Calculated properties

compound & space group & functional & result & measured \\
\hline
Ga$_4$PdRh$_2$Y & #166 & r2SCAN & electric field gradient V$_{zz}$ at Y 2.17 ×10²¹ V/m²; η$_Q$(Y) 0.00 & - \\
β-magnesium sulfate & - & r2SCAN & electric field gradient V$_{zz}$ at Mg 1.39 ×10²¹ V/m²; η$_Q$(Mg) 0.94; abs(C$_Q$) for Mg 6.68 MHz; highest Mg NQR frequency 1.78 MHz; electric field gradient V$_{zz}$ at S -1.57 ×10²¹ V/m²; η$_Q$(S) 0.30 & MgSO4 (Cmcm): field gradient asymmetry = 0.91 (for S, by solid-state NMR) \\
Sc6P2OS3 & C2/m & r2SCAN & electric field gradient V$_{zz}$ at P 0.37 ×10²¹ V/m²; η$_Q$(P) 0.02; electric field gradient V$_{zz}$ at O -1.96 ×10²¹ V/m²; η$_Q$(O) 0.60; abs(C$_Q$) for O 1.21 MHz; highest O NQR frequency 0.343 MHz & - \\
ordered AgGa$_{0.5}$Al$_{1.5}$ & #194 & r2SCAN & electric field gradient V$_{zz}$ at Ag -3.60 ×10²¹ V/m²; η$_Q$(Ag) 0.00; electric field gradient V$_{zz}$ at Ga -7.69 ×10²¹ V/m²; η$_Q$(Ga) 0.00; abs(C$_Q$) for Ga 31.8 MHz; highest Ga NQR frequency 15.9 MHz & - \\
Zn$_4$Cu$_3$Fe & #123 & r2SCAN & electric field gradient V$_{zz}$ at Fe 5.13 ×10²¹ V/m²; η$_Q$(Fe) 0.00 & - \\
RhZr$_2$Sc & #99 & r2SCAN & electric field gradient V$_{zz}$ at Sc 0.48 ×10²¹ V/m²; η$_Q$(Sc) 0.00; abs(C$_Q$) for Sc 2.55 MHz; highest Sc NQR frequency 0.546 MHz; electric field gradient V$_{zz}$ at Rh -1.61 ×10²¹ V/m²; η$_Q$(Rh) 0.00 & - \\
Mg6CrVO8 & P4/mmm & r²SCAN+U & electric field gradient V$_{zz}$ at Cr 1.59 ×10²¹ V/m²; η$_Q$(Cr) 0.00; abs(C$_Q$) for Cr 5.77 MHz; highest Cr NQR frequency 2.89 MHz; electric field gradient V$_{zz}$ at V 0.04 ×10²¹ V/m²; η$_Q$(V) 0.00 & - \\
Pd$_2$La$_3$B$_2$N$_3$ & #139 & r2SCAN & electric field gradient V$_{zz}$ at B -2.22 ×10²¹ V/m²; η$_Q$(B) 0.00; abs(C$_Q$) for B 2.18 MHz; highest B NQR frequency 1.09 MHz & - \\